AlInAs2 (112) [zincblende (110)]/BeTe (110) junction
functional: HSE06
remark: not checked against measurements
ΔE_v (AlInAs2 relative to BeTe): 0.11 eV
ΔE_c (AlInAs2 relative to BeTe): -0.85 eV

Ru (0001)/Rb2PtS2 (011) interface
functional: r²SCAN+rVV10
shortest film–substrate distance: 2.37 Å
dipole potential step across the interface: 3.86 eV

K3Ca(AsO4)2 (C2/m, monoclinic)
functional: HSE06
calculated band-gap energy: 2.7 eV

AuSb2 on Si(111)
functional: r²SCAN with HSE06 band edges
remark: this method failed its lab check
barrier height Φ_Bn: 0.62 eV

Sc2AuGa (P4/mmm, tetragonal)
functional: r2SCAN
Bader volume averaged over Sc sites: 11.5 Å^3
Bader volume averaged over Au sites: 28.8 Å^3
Bader volume averaged over Ga sites: 24.9 Å^3

Mo2Rh3Co3 (Amm2, orthorhombic)
functional: PBEsol
electronic density of states near the Fermi level (within about 0.2 eV): 0.744 states/eV per atom
near-E_F spin polarization: -3.08 %
largest local spin magnetic moment μ_spin: 0.614 μB

B1 barium selenide
functional: optB86b-vdW
bulk modulus: 40 GPa
measured: bulk modulus 43.4 GPa

Ba2V3O9 (P21), (100) surface, ending in O (out of 3 O) over 2 O (out of 3 O) and V
functional: r2SCAN
μ_loc (topmost V atoms): 0.00 μB

Cs2Sr2TiTa2O10 (Fmm2)
functional: r2SCAN
shear modulus: 50 GPa
elastic modulus: 121 GPa

rock-salt LaSb (Fm-3m)
functional: r²SCAN0
ΔE_f: -1.7 eV atom⁻¹
measured: formation enthalpy -261.1 kJ/mol (300 K, direct-reaction isoperibol calorimetry)

TiNbSb (I4mm), (100) surface, 7.0 Å film
functional: r2SCAN
work function φ: 3.8 eV

CuGaAl2 (P4/mmm, tetragonal)
functional: r2SCAN
plasma energy: 9.84 eV
r.m.s. Fermi speed: 13.9 ×10⁵ m/s
bulk resistivity × electron mean free path: 7.40 ×10⁻¹⁶ Ω m²
ħω_p,min: 8.82 eV
ħω_p (max): 10.32 eV
ρ × λ (best axis): 6.84 ×10⁻¹⁶ Ω m²